GW (G0W0 from HSE06) predicts that YAuOS (Cmme) (on the lattice of LaAuOS) has a theoretical smallest direct gap of 1.255 eV.
DD-RSH-CAM gives Li2KPS4 (I-42m) (at the lattice parameters of KLi2AsS4) a theoretical smallest direct gap of 4.771 eV.
HSE06 predicts that 2H-CuScO2 (under 7.5 GPa) has a theoretical smallest direct gap of 3.855 eV. Experimentally, CuScO2 (3-layer polytype, R-3m) at ambient pressure has an optical gap of 3.88 eV (powder, UV-vis absorption spectra).
M05-2X predicts that C32H30O8S2 (P-1) (under 1.5 GPa) has a theoretical smallest direct gap of 3.291 eV.
r2SCAN+SOC gives chalcopyrite CuGaTe2 (I-42d) a theoretical smallest direct gap of 0.538 eV. In experiments on CuGaTe2 (I-42d), the band gap is 1.23 eV (chalcopyrite).
LDA predicts that CaWO4 (I41/a) has a theoretical smallest direct gap of 4.003 eV.
vdW-DF-cx gives CaCdZn2S4 (Amm2) (+1.5% uniaxial strain along [100], other dimensions held) a theoretical smallest direct gap of 1.569 eV.
LDA predicts that gallium aluminum phosphide (GaAl2P3) (P3m1) has a theoretical smallest direct gap of 2.058 eV.
BEEF-vdW predicts that Sn3SSe2 (C2/c) (at the lattice parameters of Pb3SSe2) (remark: doubtful: the gap is so narrow that the bands may be crossed or inverted) has a theoretical smallest direct gap of 0.022 eV.
HSE06+D3(BJ) gives C16H11IO (P1) a theoretical smallest direct gap of 2.914 eV and a hole mass (harmonic mean over directions) of 2.499 m_e.
WC gives scandium aluminum nitride (ScAl2N3) (I-4m2) (under 10 GPa) a theoretical smallest direct gap of 2.329 eV.
DD-r2SCANH gives strontium zinc nitride (Sr2ZnN2) (C2/m) a theoretical smallest direct gap of 1.486 eV.
B1WC gives pyroxene-type GaBiO3 (+1.5% (010) biaxial strain) a theoretical smallest direct gap of 3.047 eV.
B3LYP+SOC predicts that potassium scandium niobium oxide (K3ScNb2O8) (P-3m1) (at the lattice parameters of K3LuNb2O8) has a theoretical smallest direct gap of 5.973 eV.
HSE06 predicts that HfSrN2O8 (P-3) has a theoretical smallest direct gap of 5.835 eV and a median energy of the optical transitions of 11.47 eV.
SOGGA11-X predicts that HgCdTl4Si2Se8 (P-42m) has a theoretical smallest direct gap of 2.900 eV and a median energy of the optical transitions of 6.557 eV.
optB86b-vdW gives Pb6S3SeTe2 (C2/m) a theoretical smallest direct gap of 0.526 eV.
HSEsol predicts that thortveitite-type scandium pyrogermanate has a theoretical smallest direct gap of 6.195 eV.
r2SCAN+SOC gives CsKH2Br4 (I422) (on the lattice of CsKH2Cl4) a theoretical smallest direct gap of 5.122 eV.
HSE06 predicts that ordered Cd0.5Zn0.5S (P4/mmm) (at the lattice parameters of CdZnSe2) (remark: doubtful) has a theoretical smallest direct gap of 1.267 eV.
HSE06 gives Li6WO6 (R-3) (on the lattice of Li6UO6) a theoretical smallest direct gap of 5.017 eV.
LAK predicts that hafnium zirconium tin oxide (HfZrSn2O8) (P422) has a theoretical smallest direct gap of 3.942 eV.
TASK predicts that rubidium potassium sodium sulfide (RbK3Na4S4) (I4mm) ([100]–[001] shear strain: +3.6%) has a theoretical smallest direct gap of 5.488 eV.
rVV10+SOC gives ScGeTe3 (P-31m) (remark: doubtful: the gap is so narrow that the bands may be crossed or inverted) a theoretical smallest direct gap of 0.580 eV.